Calculated properties

Crystal, Symmetry, Case, Method, Remark, Result, experimental value
ordered Mg0.5Cd0.5O, R3m, native cadmium interstitial (Cd(i)), r2SCAN with HSE06 band edges, further charges may be stable, transition level above valence band (+2/+1) 2.04 eV; transition level below conduction band (+2/+1) 0.14 eV, -
ordered Sr0.5Ca0.5Te, R-3m, -, r2SCAN+rVV10 shifted to the HSE06 gap, -, computed onset above band gap 1.01 eV; onset of direct absorption at 10 per μm 3.44 eV; direct absorption at 589 nm 0.00 per μm; efficiency of an ideal solar cell 0.5 μm thick by direct absorption 1.3 %, -
Ag3AsF6I2, C2/m, -, r2SCAN+rVV10, -, energy above hull 0.0 meV/atom; cohesive energy 3.23 eV/atom; density 5.52 g/cm³; formation energy with spin-orbit coupling -1.494 eV/atom, -
NiZr2GeSi, C2/m, -, r2SCAN meta-GGA, -, states at the Fermi level per eV per atom of its element (Zr 4d) 1.01; states at the Fermi level per eV per atom of its element (Ni 3d) 0.54; states at the Fermi level per eV per atom of its element (Ge 4s) 0.012; states at the Fermi level per eV per atom of its element (Ge 4p) 0.16; states at the Fermi level per eV per atom of its element (Si 3p) 0.14, -
AlBeCuO4, Pnma, -, r2SCAN+U, -, volume 8.5 Å³ per atom, -
Zn2Cu5Pd, Pbam, -, r2SCAN meta-GGA, -, field gradient Vzz (Pd) -4.38 ×10²¹ V/m²; field gradient's asymmetry (Pd) 0.37; quadrupole coupling size (Pd) 69.8 MHz; highest NQR line (Pd) 20.4 MHz; field gradient Vzz (Zn) 1.48 ×10²¹ V/m²; field gradient's asymmetry (Zn) 0.08, -
Cu2YLaO4, P-3m1, -, SevenNet-0 (machine-learned potential), -, lowest optical phonon at the zone centre (negative if imaginary) 34.70 cm⁻¹, -
Fe3Ir8, C2/m, -, r2SCAN meta-GGA, -, states at the Fermi level 0.68 per eV per atom, -
SiOF2, Pbcm, -, r2SCAN+rVV10 and r2SCAN, -, strongest infrared line 1144 cm-1; strongest infrared line's intensity 714 km/mol; total infrared intensity 1835 km/mol; highest polar longitudinal frequency 1290 cm-1, -
MnK4F6, R-3c, -, r2SCAN+U, -, field gradient Vzz (Mn) 0.04 ×10²¹ V/m²; field gradient's asymmetry (Mn) 0.00; quadrupole coupling size (Mn) 0.320 MHz; highest NQR line (Mn) 0.096 MHz; field gradient Vzz (F) 3.26 ×10²¹ V/m²; field gradient's asymmetry (F) 0.25, -
ordered MgTe0.75S0.25, Pmm2, electron transport, HSE06 with spin–orbit coupling, -, Seebeck coefficient at 300 K (doping 1e+18 per cm³) -320 μV/K; Seebeck coefficient at 300 K (doping 1e+19 per cm³) -141 μV/K; Seebeck coefficient at 300 K (doping 1e+20 per cm³) -39 μV/K, -
In9Au2Y3, Immm, -, r2SCAN meta-GGA, -, width of hyperbolic range 0.00 eV; mean interband ε2 from 800 to 2500 nm 47, -
CoInSn2Te, P4/mmm, 119Sn Mössbauer spectrum, r2SCAN+rVV10, -, isomer shift against CaSnO3 or SnO2 (Sn) 2.69 mm/s; quadrupole splitting (Sn) 4.45 mm/s; field gradient Vzz (Sn) -53.6 ×10²¹ V/m²; field gradient's asymmetry (Sn) 0.06, -
Al8Au5Y2Si2, Cmmm, -, r2SCAN meta-GGA, -, resistivity times mean free path along worst axis 31.5 ×10⁻¹⁶ Ω m², -
NaP15, P-1, "carbon atom occupying a phosphorus lattice site (C(P)), Wyckoff position 2i (0.02, 0.44, 0.34)", r2SCAN+rVV10 with HSE06 band edges, -, zero phonon line (electron capture at charge 0) 1.45 eV; relaxation energy (electron capture at charge 0) 0.18 eV; mean phonon energy (electron capture at charge 0) 32 meV; emission peak if radiative (electron capture at charge 0) 1.28 eV, -
Na2LaBiO4, P2/m, -, r2SCAN meta-GGA, -, mean electron mass 0.50 electron masses, -
IrCa2Na2O6, C2/m, -, r2SCAN shifted to the HSE06 gap, -, refractive index at long wavelengths 2.08; electronic permittivity 4.32; refractive index at 589 nm 2.31; birefringence at long wavelengths 0.157; birefringence at 589 nm 0.251; onset of direct absorption at 1 per μm 2.41 eV, -
ordered Bi2Te1.5S1.5, R3m, -, HSE06 hybrid DFT, -, computed band gap 0.73 eV, "Bi2Te1.5S1.5 (alloy, R-3m): band gap = 0.2 eV (ARPES at 10-80 K)"
Y2Ni2Au, Cmmm, -, r2SCAN meta-GGA, -, width of hyperbolic range 0.00 eV; mean interband ε2 from 800 to 2500 nm 29, -
Mg2PdBi, P4/mmm, "neutral Pd-on-Mg antisite, 32-atom cell, from the pure elements", r2SCAN meta-GGA, -, defect formation energy 0.20 eV, -
Zn16RuLa2, R3m, -, r2SCAN meta-GGA, -, plasma frequency 2.71 eV; rms Fermi velocity 3.39 ×10⁵ m/s; resistivity times mean free path 25.0 ×10⁻¹⁶ Ω m²; lowest plasma frequency 2.68 eV; highest plasma frequency 2.76 eV; resistivity times mean free path along best axis 25.0 ×10⁻¹⁶ Ω m², -
AgCaP, P-62m, -, r2SCAN meta-GGA, -, bulk modulus 73 GPa, -
Na2Cr2SiS6, C2/m, -, r2SCAN meta-GGA, -, energy above hull 17 meV/atom; cohesive energy 3.98 eV/atom; density 2.96 g/cm³, -
LiTa0.375Nb0.625O3, R3c, random solid solution, r2SCAN meta-GGA, -, energy of formation -2.85 eV per atom, -